When InAl2PAs2 [I-4m2, tetragonal] is calculated with DFT (PBEsol), the volume is 23.6 Å³/atom. When GeSiH [P-3m1, trigonal] is calculated with r²SCAN+rVV10, the volume is 17.5 Å³/atom. When Li3LaCrN3 [R-3, rhombohedral] is calculated with r²SCAN+rVV10, the volume is 11.1 Å³/atom. We ran r2SCAN meta-GGA on Cs2Sn5S11 [P1, triclinic] (nonmagnetic calculation) and found that its volume is 30.5 Å³/atom. When LaNbO4 (C2/c) at ambient pressure is measured, the volume is 13.85 Å³/atom (diffraction). We ran PET-OMAD-S (machine-learned potential) on fergusonite LaNbO4 [C2/c] (at 12 GPa) and found that its volume is 12.7 Å³/atom. We ran r2SCAN meta-GGA on CsCl-type MgSc and found that its volume is 23.3 Å³/atom. In the lab, CuSe (P63/mmc) shows a volume of 19.31 Å³/atom (diffraction). When copper(II) selenide (CuSe) [F-43m, cubic] is calculated with DFT (PBEsol), the volume is 19.7 Å³/atom. When Zn2STe [P3m1, trigonal] is calculated with DFT-LDA, the volume is 22.6 Å³/atom. We ran r²SCAN+rVV10 on thallium bismuth telluride (TlBiTe2) [I4_1/amd, tetragonal] and found that its volume is 33.6 Å³/atom. When MgAl2Se4 [Fd-3m, cubic] is calculated with r2SCAN meta-GGA, the volume is 22.3 Å³/atom. When Sr2InN [Cmcm, orthorhombic] is calculated with r2SCAN meta-GGA, the volume is 26.1 Å³/atom. We ran DFT (PBE) on Li2NiIn [F-43m] and found that its volume is 15.0 Å³/atom.